composition & method & unit-cell volume [Å³] \\
\hline
ZnS (4H, P63mc, 8 atoms per cell) & experiment & 156.6 \\
Al4C3 (rhombohedral, R-3m, hexagonal axes, Z = 3) & experiment & 238.8 \\
NbCoSn (F-43m, Z = 4) & experiment & 211.3 \\
MnFe2O4 (spinel, Fd-3m, 56 atoms per cell, 293 K) & experiment & 614.1 \\